r2SCAN+rVV10 gives sodium tetrathiovanadate (Na3VS4) [P-42_1c, no. 114] a density of 2.41 g/cc, an E_compound − E_competing phases of 19 meV per atom and a cohesive energy of 3.80 eV per atom. PBEsol gives AlB2-type niobium diboride [P6/mmm, no. 191] (uniaxial strain ε = -1% along [11-20]) a frequency of the lowest Γ-point optical mode (negative values denote imaginary frequencies) of 427.9 cm^-1, an electron-phonon coupling strength λ of 0.681 and an electron mean free path (EMFP) at 300 K of 7.712 nm. In experiments on unstrained NbB2 (P6/mmm), the electron–phonon coupling constant is 0.36 (polycrystal, by McMillan's formula, McMillan formula from calorimetric Tc and Debye temperature). PBE predicts that silica (SiO2) [I-4, no. 82] has a cell length a of 8.839 Å, a unit-cell edge length c of 5.060 Å, a density of 2.019 g/cc, a mean nearest-neighbour distance of 1.635 Å and a closest atom–atom distance of 1.633 Å. In experiments on SiO2 (amorphous, fused quartz fiber), the density is 2.2 g/cm³. PBE0 predicts that Hf5Ti3Ge4O24 [C2, no. 5] has a magnetization M of 0.00 μB per atom. r2SCAN, harmonic gives ErCuSb2 [P4/nmm, no. 129] a r2SCAN first phonon gap ω_top/ω_bottom (no gap = 1) of 1, a highest phonon frequency calculated with r2SCAN of 176 cm^-1, a r2SCAN-calculated lowest optical vibrational frequency at Γ (minus sign for imaginary modes) of 27 cm^-1, a r2SCAN Sb-projected mean phonon frequency ⟨ω⟩ of 119 cm^-1, a r2SCAN rms vibrational amplitude of Sb per Cartesian direction at 298 K of 0.096 Å and a r2SCAN rms vibrational amplitude of Sb per Cartesian direction at 0 K of 0.038 Å. r2SCAN predicts that Li2PtGa [F-43m, no. 216] has an average C_abs/V of a small sphere in water (λ = 700–1350 nm) of 2.2 μm² per μm³ and an average C_abs/V of a small sphere in water (λ = 400–700 nm) of 34.0 μm² per μm³. r2SCAN predicts that Ag3Cu3Sn2 [P-6m2] (remark: without LO-TO splitting) has an ω_max(Γ) of 186 cm^-1. r2SCAN gives K2TaSbO6 [R3] a magnetization M of 0.00 μB per atom. GW (G0W0 from PBE) predicts that rocksalt barium sulfide (+1% biaxial strain in (001), no Poisson relaxation) has a calculated bandgap of 3.56 eV. In the lab, unstrained BaS (Fm-3m) shows a band gap of 3.88 eV. PBE predicts that a (111)-oriented surface of fluorite-type lutetium dihydride [Fm-3m, no. 225] (5.8-Å-thick slab) has a surface energy σ of 0.89 J m-2. r2SCAN+rVV10 gives YH2Cl [R-3m] a V/N of 14.4 Å³/atom. PBEsol predicts that WC-type NbN [P-6m2] (at 3 GPa) (remark: doubtful) has an electrical resistivity at 300 K of 29.1 μΩ·cm. As measured, NbN (phase not stated) at ambient pressure has a resistivity of 58 μΩ cm. PBE predicts that Hf2ON2 [P-3m1, no. 164] has a heat of formation of -2.01 eV per atom. phonons alone in PBEsol, at 300 K predicts that Pd3Be2 [I4/mmm, no. 139] has an electron λ_mfp(300 K) of 24.1 nm. HSE06 gives RbLiCrO4 [P31c, no. 159] a calculated minimum vertical gap between the valence and conduction bands of 4.49 eV. r2SCAN gives K3AsO4 [Pnma, no. 62] a density of 2.94 g/cc, an E_compound − E_competing phases of -178 meV per atom and a cohesive energy of 3.98 eV per atom. Experiment gives K3AsO4 (phase not stated) a density of 2.8 g/cm³ (298 K). PBEsol+DMFT at 600 K with a fixed double counting predicts that MnTi3O6 [P1, no. 1] (double counting: fixed, kelvin: 600) has a spectral weight on magnetic ions normalised to the total at the poorer edge of the DMFT energy gap, assigned 0 if there is no gap or a broad band sets it of 0.0 %. VASP (PBEsol with hybrid band edges) gives WS2, doped with 10^19.2 cm⁻³ Ta, grown at 1100 °C with anion share 0 (remark: in holes, at the solubility limit) a common logarithm of the doping limit per cubic centimetre of 20.57. r2SCAN gives KMg(CO3)F [P-6, no. 174] a high-frequency dielectric constant ε∞ of 2.23, a lowest optical phonon frequency ω_opt(Γ) of 143 cm^-1, a maximum zone-center phonon frequency with LO-TO splitting of 1567 cm^-1 and an average frequency of the IR-active modes of 192 cm^-1. r2SCAN+rVV10 gives EuSe3 [P-42_1m, no. 113] a heat of formation of -1.14 eV per atom. r2SCAN gives Li3Cu2In5O10 [R-3m, no. 166] a calculated EP at the smallest direct gap of 0.00 eV. r2SCAN predicts that Ti2WAl [Fm-3m, no. 225] has a density of 8.00 g/cc, an E_compound − E_competing phases of 21 meV per atom, a cohesive energy of 5.50 eV per atom and an electronic DOS g(EF) of 0.73 per eV per atom. PBEsol gives TiWRuIr [P4mm] an elastic-constant Debye temperature TD of 320.3 K. HSE06 gives CsPbCl2F [Amm2, no. 38] a calculated bandgap of 3.53 eV.